{"formula": "delta-HfN", "case": "compare: structure", "xc": "RPBE", "volume calculated with the RPBE functional [Å³/atom]": 11.96, "RPBE formation energy [eV atom⁻¹]": -1.464, "lab value": "volume 11.53 Å³/atom (diffraction), formation enthalpy -373.6 kJ/mol (298 K, Kubaschewski thermochemical tables)"}